DFT results

r²SCAN+rVV10 run on ErSCl (Pmmn), at 300 K finished: upper cut-off frequency enclosing 50% of the integrated spectral thermal conductivity κ(ω) for 100 nm grains = 60 cm⁻¹, upper cut-off frequency enclosing 90% of the integrated spectral thermal conductivity κ(ω) for 100 nm grains = 207 cm⁻¹
r²SCAN+rVV10 with HSE06 band edges run on SrThBr6 (Pmma), Tm on Th's site (remark: further charges may be stable) finished: ZPL position for electron capture by a center of charge 0 = 2.84 eV, Franck–Condon relaxation energy on electron trapping by the 0 charge state = 1.04 eV, average phonon energy for electron capture in charge state 0 = 17 meV, lower bound on the electron–phonon coupling strength (Huang–Rhys S) for electron capture at defect charge 0 = 61.1, classical barrier for nonradiative electron capture in the 0 charge state = 0.78 eV, luminescence peak if a centre of charge 0 captures an electron radiatively = 1.80 eV
PBEsol run on LiSr₂CuSb₂ (P6̄m2, no. 187) (remark: doubtful: the gap is so narrow that the bands may be inverted) finished: directionally averaged hole effective mass (harmonic mean) = 0.117 m0
r2SCAN run on PdAu₂Zn (P4/mmm, no. 123) finished: unscreened Drude plasma energy = 5.06 eV, lowest principal unscreened plasma frequency = 3.95 eV, plasmonic FOM (−Re ε/Im ε) at 633 nm = 0.50, solar absorptance α_s (opaque) = 35 %, visible light transmission (VLT) through a 10 nm film = 24 %, spectral width of the hyperbolic regime = 0.08 eV
r2SCAN run on La9Sn3C2 (P-3m1) (remark: metallic, and in good metals electrons carry most of the heat) finished: bulk modulus divided by modulus of rigidity = 1.65, P-wave velocity V_P = 3.64 km s⁻¹, shear-wave speed c_s = 2.11 km s⁻¹, mean acoustic wave velocity = 2.34 km s⁻¹, θ_D = 225 K, κ_L,min = 0.46 W/mK
r2SCAN run on LaCu2Ge2 (I4/mmm), (101) surface, ending in Cu over Ge and, on the other side, ending in La over Cu finished: γ_avg = 1.42 J m⁻², mean direction-averaged surface stress (tensile positive) = 0.8 N/m
r²SCAN+rVV10 shifted to the HSE06 gap run on C₁₆H₁₁N₃ (P1̄, no. 2) finished: refractive index at 589 nm for light polarized at 46° to b = 1.63, principal refractive index at 589 nm (52° from a) = 2.24, refractive index at 39° from [001] at a wavelength of 589 nm = 2.48
TM run on Zr2Pd (Fmmm) finished: volume = 19.8 Å³/atom; vs experimental value: Zr2Pd (I4/mmm): volume 19.87 Å³/atom (diffraction)
r2SCAN run on La₂MnInS₅ (Cmc2₁, no. 36) finished: magnetic moment per atom = 0.00 μB per atom
r²SCAN+rVV10 run on potassium niobate (010) [Amm2]/silicon (100) [Fd3̄m] interface finished: closest atomic contact across the interface = 1.63 Å
r2SCAN run on FeSi₄P₄ (P1, no. 1) finished: powder d_eff = 26.5 pm/V, largest nonlinear optical coefficient d with fundamental and second harmonic polarised in the same direction = 48.4 pm/V, Miller's ratio = 0.010 pm/V
r2SCAN run on Na₄TlF₅ (C2/m, no. 12) finished: mean Na Bader volume = 8.2 Å^3, mean Tl Bader volume = 26.0 Å^3, mean F Bader volume = 16.6 Å^3
r2SCAN run on Rh₃Sn₄ (R3̄m, no. 166) finished: density of states N(E) averaged over approximately E_F ± 0.2 eV = 0.412 states/eV per atom
r²SCAN+rVV10 run on C5H10N2O2 (P21/c) finished: elastic stiffness constant C46 = 1.5 GPa
r2SCAN run on PaCoSn (F-43m) finished: mass per unit volume = 10.63 g/cc, E_hull (compound itself excluded from the hull) = -58 meV atom⁻¹, cohesive energy = 5.18 eV per atom
r²SCANh run on RbLu7Ga6Si2O24 (C2) finished: electronic contribution to the dielectric constant = 3.22, lowest zone-center optical phonon frequency = 32 cm⁻¹, highest zone-centre vibrational frequency including the LO shift = 1085 cm⁻¹
r²SCAN+U run on Zr₂MoO₆ (P1̄, no. 2) finished: calculated bandgap = 1.49 eV
r2SCAN run on Au₉InBi₂ (P1̄, no. 2) finished: density of states at the Fermi energy including spin-orbit interaction = 0.32 per eV per atom
r²SCAN+rVV10 run on Tl₃CeCl₇ (Cm, no. 8) finished: Tl 6s orbital occupancy per atom = 1.9, Tl 6s-band center vs. VBM (occupied states) = -2.88 eV, Tl 6p orbital occupancy per atom = 0.7, Ce 5d orbital occupancy per atom = 1.9, Ce 4f orbital occupancy per atom = 1.0, Ce 4f-band center vs. VBM (occupied states) = -1.25 eV
DSH run on Cd₂HfTiO₆ (R3, no. 146), uniaxially strained by +3% along [0001], zero transverse strain finished: calculated bandgap = 5.16 eV
r2SCAN run on CsCdPO4 (P21) finished: elastic stiffness constant C44 = 14.7 GPa, elastic stiffness constant C55 = 13.0 GPa, elastic stiffness constant C66 = 18.3 GPa, elastic stiffness constant C15 = -4.7 GPa, elastic stiffness constant C25 = 3.3 GPa, elastic stiffness constant C35 = -6.0 GPa
r²SCAN+rVV10 run on K₂UGeS₄ (P2/m, no. 10) finished: formation energy relative to the convex hull = 66 meV atom⁻¹, cohesive energy = 4.37 eV per atom, mass per unit volume = 4.23 g/cc, E_form (SOC) = -1.339 eV per atom
r²SCAN+rVV10 run on Ba₂Sr₃As₄ (P2₁/c, no. 14) finished: ∂E_g/∂p = -32.7 meV/GPa, calculated band-gap deformation potential dE_g/d ln V = 1.32 eV, calculated volume deformation potential of the minimum direct band gap = 1.43 eV, bulk modulus of elasticity = 40.3 GPa
r2SCAN run on LaZn₂GaGe (P4/nmm, no. 129) finished: formation energy = -0.58 eV per atom
r²SCAN+rVV10 run on amorphous As₃₄Ge₂₉S₃₇ (remark: a learned potential made the glass) finished: dens. = 3.82 g/cc
r²SCAN with spin–orbit coupling run on K₃AuGe₄ (Pmmn, no. 59), hole transport (remark: The undoped crystal's own electrons and holes change the coefficient by 10 μV/K or more up to 10¹⁸ per cm³ at 900 K, and the second set's often at heavier doping and lower temperature too. Those values hang on the gap, and on giving electrons and holes the same relaxation time. r2SCAN usually makes a gap too narrow. HSE06 gives these bands a gap of 1.13 eV) finished: 600 K Seebeck coefficient when doped to 1e+18 carriers per cubic centimeter = 652 uV/K, 600 K Seebeck coefficient when doped to 1e+19 carriers per cubic centimeter = 455 uV/K, 600 K Seebeck coefficient when doped to 1e+20 carriers per cubic centimeter = 258 uV/K, 600 K Seebeck coefficient when doped to 1e+21 carriers per cubic centimeter = 104 uV/K
r2SCAN run on Sc₄Ir₃Pd (P4/mmm, no. 123) finished: average Sc Bader charge = 1.62 e, average Ir Bader charge = -1.71 e, average Pd Bader charge = -1.34 e
r2SCAN run on NiAl6Ge2 (P-62m) finished: bulk resistivity times mean free path along the axis where the product is largest = 14.8 ×10⁻¹⁶ Ω m²
r2SCAN run on CdIn₅O₈ (F4̄3m, no. 216) finished: mass per unit volume = 6.88 g/cc, E_hull (compound itself excluded from the hull) = 54 meV atom⁻¹, cohesive energy = 4.25 eV per atom, DOS at the Fermi level = 0.08 per eV per atom
r2SCAN run on NiCu₅Au₆ (Immm, no. 71) finished: elastic stiffness constant C11 = 211 GPa, elastic stiffness constant C12 = 155 GPa, elastic stiffness constant C13 = 121 GPa, elastic stiffness constant C22 = 170 GPa, elastic stiffness constant C23 = 157 GPa, elastic stiffness constant C33 = 211 GPa
r2SCAN run on Rb₂ScSi₄O₁₀F (I4/m, no. 87), T/K = 300 finished: C_V per unit volume = 1.92 MJ/(m³ K)
HSE06 run on LiTiRhSi (F4̄3m, no. 216) finished: calculated E_g (direct) = 2.33 eV